DFT results

compound & space group & method & result & experiment \\
\hline
cubic potassium trifluorocuprate(II) & - & r²SCAN & maximum local moment m_max 0.77 μB; saturation magnetic polarisation Js 0.18 T; magnitude of the spin polarisation of the Fermi-level density of states 100 %; min(E_non-FM) − EFM 21 meV per magnetic atom & KCuF3 (I4/mcm): ordered moment = 0.49 μB (for Cu, neutron diffraction) \\
Ag1 Cd2 Cs1 P2 & C2/m, monoclinic & r2SCAN+rVV10 & calculated density 5.65 g/cm3; crystal binding energy relative to isolated atoms 2.53 eV/atom & - \\